Computed values

crystal & symmetry & case & method & result & experimental value \\
\hline
ThPd & Cmcm, No. 63 & - & r2SCAN & volume 24.7 Å^3/atom & ThPd (Pnma): volume = 24.25 Å³/atom (diffraction) \\
orthorhombic AgMnF3 & Cmcm, No. 63 & gap: HSE06, wavelength: 589, thickness: 500 & r²SCAN+U with independent particles and HSE06's gap & high-frequency dielectric constant ε$_∞$ in the independent-particle approximation 2.76 & - \\
PbHfF$_6$ & P2$_1$/m, No. 11 & - & r2SCAN & crystallographic density D$_x$ 7.65 g/cm³; energy above the convex hull of competing phases 19 meV per atom; cohesive energy (E$_{coh}$) 5.33 eV/atom & - \\
HfTaC & P3m1 & - & PBE & DOS within ~0.2 eV of E$_F$ 0.917 states/eV per atom; average electron speed at the Fermi level 3.066 10⁵ m/s & - \\
LaIr$_2$Si$_2$ & I4/mmm, No. 139 & - & PBE & bulk modulus B 148 GPa & - \\
monoclinic KBiP2Se6 & Pc, No. 7 & - & r²SCAN+rVV10 & crystallographic density D$_x$ 4.91 g/cm³; cohesive energy (E$_{coh}$) 3.16 eV/atom & - \\
Ca$_5$Sb$_3$H & I4/mcm, No. 140 & - & HSE06 & computed band gap 0.89 eV & - \\
fluorite-type PtGa2 & Fm-3m & - & PBE & volume 18.1 Å^3/atom & volume = 17.21 Å³/atom (diffraction) \\
half-Heusler LiMgAs & - & - & GW (G₀W₀@PBE) & computed minimum direct band gap 2.682 eV & - \\
Zr$_5$SiSb$_3$ & P6$_3$/mcm, No. 193 & - & r2SCAN & crystallographic density D$_x$ 7.47 g/cm³; energy above the convex hull of competing phases -19 meV per atom; cohesive energy (E$_{coh}$) 5.42 eV/atom; density of states at the Fermi level 0.42 per eV per atom & - \\
KW$_4$O$_8$ & I4/m, No. 87 & - & r²SCAN, from the Fermi surface & ⟨ω$_p$⟩ 1.70 eV & - \\
Li$_3$BiF$_6$ & Cc, No. 9 & - & r2SCAN & crystallographic density D$_x$ 5.52 g/cm³; energy above the convex hull of competing phases 48 meV per atom; cohesive energy (E$_{coh}$) 4.13 eV/atom & - \\